| crystal | symmetry | system | theory | remark | result | experiment |
|---|---|---|---|---|---|---|
| Pd₂CuGa | P4/mmm, #123 | - | hybrid DFT (HSE06) | - | density of states within about 0.2 eV of the Fermi level 0.153 states/eV per atom; mean Fermi velocity 7.311 10⁵ m/s; shear modulus (Hill average) 59.65 GPa; Young's modulus (Hill average) 159.0 GPa; elastic constant C11 227.0 GPa; elastic constant C12 111.9 GPa | - |
| Zn₂Ga₂O₅ | R3m, #160 | - | r²SCAN+D4 | - | lowest optical phonon at the zone centre (negative if imaginary) 63.57 cm⁻¹; mean electronic relative permittivity 4.033; long-wavelength refractive index (mean over directions) 2.008 | - |
| Ga₂O₃ (0001) [R-3c] on top of ZnTe (111)B [F-43m] | - | - | r²SCAN+rVV10 with HSE06 band edges | - | valence offset (film less substrate) -2.25 eV; conduction offset (film less substrate) 0.355 eV | - |
| NaLa(SeO₃)₂ | P2₁/c, #14 | - | DFT (r2SCAN) | - | bulk over shear modulus 1.89; longitudinal sound speed 4.46 km/s; transverse sound speed 2.48 km/s; mean sound speed 2.76 km/s; Debye temperature 336 K; minimum lattice thermal conductivity 0.87 W/(m K) | - |
| calcium manganese oxide | Cmcm, #63 | - | hybrid DFT (HSE06) | - | theoretical band gap 2.0 eV | CaMnO3 (Pnma): band gap = 1.55 eV (onset of optical conductivity) |
| MgAg5 | C2/m | - | DFT (r2SCAN) | - | interband ε2 (0.5 eV) 51; interband ε2 (0.75 eV) 16; interband ε2 (1 eV) 6.3; interband ε2 (1.25 eV) 3.3; interband ε2 (1.5 eV) 2.2; interband ε2 (2 eV) 1.2 | - |
| TiNbCoNiCu₂ | P-3m1, #164 | 2 + 2 superlattice | DFT-PBEsol | - | density of states within about 0.4 eV of the Fermi level 0.921 states/eV per atom | - |
| Cu₂CdSnTe₂Se₂ | Fmm2, #42 | - | r²SCAN with spin–orbit coupling | The undoped crystal's own electrons and holes change the coefficient by 10 μV/K or more up to 10¹⁹ per cm³ at 300 K, up to 10²⁰ at 600 K and up to 10²⁰ at 900 K, and the second set's often at heavier doping and lower temperature too. Those values, of which some even have their sign reversed, hang on the overlap, and on giving electrons and holes the same relaxation time. r2SCAN can close a real gap. HSE06 gives these bands a gap of 0.39 eV | undoped conductivity over relaxation time (c, 300 K) 1.2 ×10¹⁸ per Ω m s; undoped conductivity over relaxation time (c, 600 K) 2.9 ×10¹⁸ per Ω m s; undoped conductivity over relaxation time (c, 900 K) 5.2 ×10¹⁸ per Ω m s | - |